First-principles data

Compound & Space group & System & Theory & Remark & Result & experiment \\
\hline
brannerite-type MgV$_2$O$_6$ & - & vanadium vacancy defect, in the growth environment that most promotes this defect & r2SCAN with HSE06 band edges & - & formation energy at the VBM for charge state -4 17.65 eV; formation energy at the VBM for charge state -5 22.25 eV & - \\
Bi$_2$Ti$_4$O$_{11}$ & C2/c, monoclinic & - & Boltzmann equation in the hybrid HSE06 & - & HSE06 BTE fraction of phonon thermal conductivity arising from intermode tunneling at 300 K 32.75 %; ratio of largest to smallest principal lattice thermal conductivity at 300 K from the phonon Boltzmann equation at the HSE06 level 1.39; min. principal κ$_L$ (300 K, BTE, HSE06) 2.33 W m⁻¹ K⁻¹; HSE06-BTE average phonon linewidth normalized by frequency at 300 K 3.79 %; average lattice thermal conductivity at 300 K (HSE06) 2.78 W m⁻¹ K⁻¹ & - \\
Li$_4$SrBi$_2$ & R$\bar{3}$m, rhombohedral & at T = 300 K & DFT (r2SCAN) & - & percentage ratio of third-order to harmonic forces under classical thermal sampling 22; four-phonon scattering as a percentage of all scattering of heat-carrying phonons 10; off-diagonal contribution to lattice thermal conductivity in percent 4 & - \\
Rh2Ga9 & P21/c & - & DFT (r2SCAN) & - & first-neighbor distance r(Rh–Ga) 2.43 Å & - \\
LaY$_2$Cu$_2$ & P4/mbm, tetragonal & - & DFT (r2SCAN) & - & ε′(633 nm) -11; Im(ε) at 633 nm 13 & - \\
In3Ga2N5 & I-4m2 & Sc substituting for In (site 2 of 2), 1 in 15 & DFT (r2SCAN) & - & substitution energy E$_{sub}$ -3.5 eV & - \\
La$_4$N$_3$ & R$\bar{3}$m, rhombohedral & - & r2SCAN+rVV10 & - & single-layer strain on separation from the parent crystal -0.8 %; stacking period per layer in the parent crystal 12.67 Å; shortest distance between atoms in adjacent layers 4.39 Å & - \\
Mg4GaAl & Amm2 & - & DFT (r2SCAN) & - & single-crystal elastic constant C44 25.2 GPa; single-crystal elastic constant C55 28.4 GPa; single-crystal elastic constant C66 28.7 GPa & - \\
ordered Ti$_3$Ta$_{0.5}$Nb$_{0.5}$ & Pmm2, orthorhombic & (1+1) SL & LAK & - & D(E) averaged from about 0.4 eV below to about 0.4 eV above E$_F$ 1.135 states/eV per atom & - \\
Rb2ZrBr2Cl4 & I4/mmm & - & r2SCAN+rVV10 shifted to the HSE06 gap & - & direct-transition absorption onset at α = 1 × 10⁴ cm⁻¹ 4.42 eV; calculated energy difference ΔE (absorption onset minus band gap) 0.17 eV; direct-transition absorption onset at α = 10 × 10⁴ cm⁻¹ 4.59 eV; direct optical absorption coefficient α at λ = 589 nm 0.00 per μm; maximum theoretical PV efficiency for a 0.5-micrometer-thick absorber (direct absorption only) 0.0 % & - \\
TiPtCu & Cmcm, orthorhombic & - & DFT (r2SCAN) & - & worst-axis ρ$_{0λ}$ 31.0 ×10⁻¹⁶ Ω m² & - \\
Hg4SSe3 & C2/m & on the lattice of Pb4SSe3 & hybrid DFT (HSE06) & - & calculated bandgap 0.0 eV & - \\
rock-salt BaO & Fm-3m & - & DFT (r2SCAN) & - & C$_{11}$ 131 GPa; C$_{12}$ 48.1 GPa; C$_{13}$ 48.1 GPa; C$_{33}$ 131 GPa; C$_{44}$ 34.6 GPa; C$_{66}$ 34.6 GPa & C11 125.7 GPa (single crystal, 293 K, ultrasonic), C12 49 GPa, C44 34 GPa (single crystal, single-crystal ultrasonics) \\
monoclinic NiZrHfSi2 & C2/m & - & DFT (r2SCAN) & - & G 89.7 GPa; tensile modulus 229 GPa; Poisson's ratio 0.28; calculated density 8.13 g cm⁻³; bulk modulus B 170 GPa; A^U 0.38 & - \\
GdAg$_6$O$_8$Cl & Fm$\bar{3}$m, cubic & - & DFT (r2SCAN) & - & unscreened Drude plasma energy 2.26 eV; solar absorptivity of the opaque material 70 %; visible transmittance T$_{vis}$ at a film thickness of 10 nm 54 %; interband ε$_2$ averaged over 800–2500 nm 4.3 & - \\
Mg$_2$Pt$_3$Ge & P6$_3$/mmc, hexagonal & - & DFT (r2SCAN) & - & bulk modulus B$_0$ 158 GPa & - \\
Ac$_4$PtSe$_3$ & Cmmm, orthorhombic & - & r2SCAN+rVV10 & - & N(E$_F$) with SOC 0.63 per eV per atom & - \\
ordered Rb$_{0.375}$K$_{0.5}$Na$_{0.125}$Br & R$\bar{3}$m, rhombohedral & - & r2SCAN+rVV10 & - & main component V$_{zz}$ of the EFG tensor at Rb 1.19 ×10²¹ V/m²; rubidium electric field gradient (EFG) asymmetry parameter 0.50; magnitude of e²qQ/h at the Rb site 3.83 MHz; highest Rb NQR frequency 2.00 MHz; main component V$_{zz}$ of the EFG tensor at Na -0.091 ×10²¹ V/m²; sodium electric field gradient (EFG) asymmetry parameter 0.00 & - \\
ordered Ba$_{0.8}$Sr$_{0.2}$O & I4/m, tetragonal & - & r2SCANh & - & calculated E$_g$^dir 3.28 eV; calculated E$_{gap}$ with SO coupling 3.24 eV; calculated density 5.85 g cm⁻³; formation energy ΔE$_{cp}$ relative to the most competing phases 15 meV per atom & - \\
CoPd$_2$Au & R$\bar{3}$m, rhombohedral & - & DFT (r2SCAN) & - & first-neighbor distance r(Co–Pd) 2.60 Å; distance between nearest gold atoms 2.76 Å & - \\
BeZnS$_2$ & I$\bar{4}$2d, tetragonal & neutral Zn vacancy defect, 32-atom host supercell, chemical potentials taken from the elemental phases & DFT (r2SCAN) & - & energy of formation 4.3 eV & - \\
Tl4Pa3SbO12 & Im-3m & - & DFT (r2SCAN) & - & Bader partial charge averaged over Tl sites 0.75 e; Bader partial charge averaged over Pa sites 2.98 e; Bader partial charge averaged over Sb sites 2.99 e; Bader partial charge averaged over O sites -1.24 e & - \\
RbBrCl$_2$ & R$\bar{3}$m, rhombohedral & +1% (0001) biaxial strain & DFT-PBEsol & - & atomic volume 30 Å^3/atom & - \\
Ta$_5$Ge$_3$(310) slab & I4/mcm, tetragonal & slab: large & RPBE & - & E$_{ads}$(O) from RPBE -2.506 eV & - \\
In$_3$BP$_3$As & R3m, rhombohedral & - & GFN1-xTB (tight binding) & - & lowest optical phonon frequency at Γ (imaginary shown as negative) 19.94 1/cm & - \\
AgInAs$_2$Se$_6$ & P$\bar{3}$1c, trigonal & - & r2SCAN+rVV10 & - & first-neighbor distance r(As–Se) 2.31 Å; first-neighbor distance r(In–Se) 2.78 Å; first-neighbor distance r(Ag–Se) 2.89 Å & - \\
Au$_5$GaBi & P4/mmm, tetragonal & - & DFT (r2SCAN) & - & absorption cross section per particle volume (C$_{abs}$/V) for a small sphere immersed in water, 400 to 700 nm 18 μm²/μm³; absorption cross section per particle volume (C$_{abs}$/V) for a small sphere immersed in water, 700 to 1350 nm 2.8 μm²/μm³ & - \\
Sr$_2$GeO$_4$ & I4/mmm, tetragonal & +0.5% (001) biaxial strain & HSEsol & - & calculated bandgap 4.4 eV & - \\
Ho3GeSe2 & Immm & - & DFT (r2SCAN) & 4f moments left out & net magnetic moment μ 0.0 μB per atom & - \\
Na$_2$SrMgBi$_2$ & Pmc2$_1$, orthorhombic & - & r2SCAN+rVV10 & - & rms vibrational amplitude of sodium along a single axis at T = 298 K 0.173 Å; rms vibrational amplitude of strontium along a single axis at T = 298 K 0.118 Å; rms vibrational amplitude of magnesium along a single axis at T = 298 K 0.127 Å; rms vibrational amplitude of bismuth along a single axis at T = 298 K 0.116 Å & - \\
ordered Ta$_{0.5}$Nb$_{0.5}$Co$_2$ & F$\bar{4}$3m, cubic & - & DFT (r2SCAN) & - & imaginary part of the dielectric constant due to interband transitions at 3 eV 24; imaginary part of the dielectric constant due to interband transitions at 5 eV 9.5 & - \\
MnPuF$_6$ & Fm$\bar{3}$m, cubic & - & r2SCAN+U & - & formation energy -3.5 eV per atom & - \\